RbNaBr2 (R-3m) was studied in a fit to the RPA's screening (on r2SCAN's bands), where its inverse range of the screening equals 1.18 Å⁻¹.
Within PBEsol, Hf2Nb3C2N3 (C2/m) is found to have a lattice constant a of 10.51 Å, a lattice constant b of 3.149 Å, a lattice constant c of 7.712 Å, a density of 10.47 g/cm³, a mean distance to the nearest neighbour of 2.181 Å and a β of the conventional cell of 119.3 °.
In2PN (P-4m2) was studied in PBEsol (remark: without LO-TO splitting), where its highest zone-center phonon equals 432 cm⁻¹.
LiScO2 (P-6m2) was studied in PBE, where its static dielectric constant equals 14.6.
Within PET-OMAD-S (machine-learned potential), K3As (P63/mmc) is found to have an elastic constant C44 of 5.09 GPa, a Poisson's ratio (Hill average) of 0.289, a longitudinal speed of sound in a polycrystal of 3.179 km/s, a transverse speed of sound in a polycrystal of 1.730 km/s and an elastic Debye temperature of 173.3 K.
LaSi2Ge2 (P-3m1) (at the lattice parameters of LaAl2Ge2) was studied in WC, where its density of states within about 0.2 eV of the Fermi level equals 0.563 states/eV per atom.
Within PBE, Ti2AlSi (I4/mmm) is found to have a density of 4.13 g/cm³, an energy above competing phases of 153 meV/atom, a cohesive energy of 5.13 eV/atom and a states at Fermi level of 0.70 per eV per atom.
trigonal Y2O2S was studied in r²SCAN, where its density equals 4.89 g/cm³, its energy above competing phases equals -105 meV/atom and its cohesive energy equals 6.89 eV/atom. As measured, Y2O2S (P-3m1) has a density of 4.89 g/cm³ (hexagonal).
IBr2Cl (Pmma) was studied in HSE06, where its calculated band gap equals 2.05 eV.
Within r²SCAN, BaLaNi3As3O (P4/nmm) is found to have a density of 6.76 g/cm³, an energy above competing phases of 0 meV/atom, a cohesive energy of 4.81 eV/atom and a states at Fermi level of 0.55 per eV per atom.
Within r2SCAN+rVV10, CsInSiS4 (P4/nbm) is found to have a formation energy of -1.03 eV per atom.
MgMnNi2Si2 (P2_1/m) was studied in r²SCAN, where its density equals 5.31 g/cm³, its energy above competing phases equals 24 meV/atom, its cohesive energy equals 4.39 eV/atom and its states at Fermi level equals 0.32 per eV per atom.
Ta2RuAl5 (P4/mmm) was studied in PBEsol, where its volume equals 15.4 Å³ per atom.
Within r²SCAN, A-La2O3 is found to have a hole mass in the heaviest direction of 4.37 mₑ, a holes' distance to the next band at their edge of 0.37 eV, an electrons' least distance to the next band, among the states near their edge of 0.80 eV, a holes' least distance to the next band, among the states near their edge of 0.08 eV, a distance from the electrons' edge to the other spin's of 0.00 eV and a distance from the holes' edge to the other spin's of 0.00 eV.
Within r2SCAN+rVV10, TiMnBe (Cmcm) is found to have a density of 4.98 g/cm³, an energy above competing phases of 78 meV/atom, a cohesive energy of 4.23 eV/atom and a states at Fermi level of 0.83 per eV per atom.
Within PBE, Pu7Mg5B6 (P31m) is found to have an energy above competing phases of 24 meV/atom and a states at Fermi level of 1.45 per eV per atom.
Within AM05, NiAgCu2 (P4/mmm) is found to have a lowest optical phonon at the zone centre (negative if imaginary) of 117.7 cm⁻¹.
PbGeSTe (Pmm2) was studied in PBEsol, where its volume equals 26.6 Å³ per atom.
Heusler TiCo2Sn was studied in PBEsol, where its volume equals 13.5 Å³ per atom. Measurements on it find a volume of 13.96 Å³/atom (diffraction).
Ni2AlSi (Fm-3m) was studied in r²SCAN, where its volume equals 11.2 Å³ per atom.
a crystal of MoSe2 grown at anion share 0.7 and a temperature of 1100 °C, with niobium doping of 10^20.6 per cm³ was studied in HSE06 defect energies with mass action, where its log10 of the holes per cm³ equals 20.60, its log10 of the solubility per cm³ equals 20.94 and its supersaturation equals -0.228 eV.
Within PET-OMat-S+D3(BJ) (machine-learned potential), LiBGeS4 (I-4) is found to have a lowest optical phonon at the zone centre (negative if imaginary) of 116.2 cm⁻¹, a mean lattice thermal conductivity at 300 K of 7.731 W/(m K), a lattice thermal conductivity across the c axis at 300 K of 7.381 W/(m K), a lattice thermal conductivity along the c axis at 300 K of 8.432 W/(m K) and a mean lattice thermal conductivity at 300 K with a single isotope of each element of 7.873 W/(m K).
Pt2AgGa (I4/mcm) was studied in r2SCAN, from the optical spectrum, where its plasma energy of the free electrons equals 3.00 eV.
CaAuZnP2 (P3m1) (wavelength: 633, thickness: 10) was studied in PBEsol, for the best-conducting or the mean polarisation, where its energy of the lowest plasmon for the best-conducting or the mean polarisation equals 15.26 eV.
Within r²SCAN, LiMnTe2 (P4/mmm) is found to have a root-mean-square Fermi velocity of 6.29 10⁵ m/s and an excess of the majority spin's squared plasma frequency over the minority's of 15.6 eV².
Al2Si2O5(OH)4 (P1) was studied in r2SCAN+rVV10, where its magnetic moment equals 0.00 μB per atom.
rock salt KI (at a pressure of 1 GPa) was studied in RPBE, where its calculated smallest direct gap equals 4.255 eV. In experiments on KI (rocksalt, Fm-3m) at ambient pressure, the band gap is 6.0 eV.
Within r²SCAN, CaTiBi (P4/nmm) is found to have a density of 6.27 g/cm³, a cohesive energy of 3.61 eV/atom and a states at Fermi level of 0.07 per eV per atom.
Within HSE06, GeSSe (P3m1) (-0.5% uniaxial strain parallel to [0001]) is found to have a calculated smallest direct gap of 1.450 eV.
PdTe2 (P-3m1) was studied in r²SCAN, where its lowest optical phonon at the zone centre (negative if imaginary) equals 71.69 cm⁻¹, its resistivity from phonons at 300 K (in the basal plane) equals 22.27 μΩ cm, its resistivity from phonons at 300 K (along c) equals 26.72 μΩ cm, its electron-phonon coupling constant λ equals 0.573 and its electrons' mean free path at 300 K equals 6.760 nm. When it is measured, the resistivity is 24 μΩ cm (hexagonal layered P-3m1, single crystal, in the basal plane, 300 K, four-probe electrical resistivity), the resistivity is 60 μΩ cm (CdI2 type, ceramic, 300 K, electrical resistivity) and the electron–phonon coupling constant is 0.572 (by McMillan's formula, McMillan equation).
Within time-dependent r2SCAN, BC2N (R3m) is found to have a main peak of electron energy loss by TDDFT of 33.1 eV.
Within PBE, L12 ZrAl3 is found to have a density of states within about 0.2 eV of the Fermi level of 0.447 states/eV per atom and a mean Fermi velocity of 7.174 10⁵ m/s.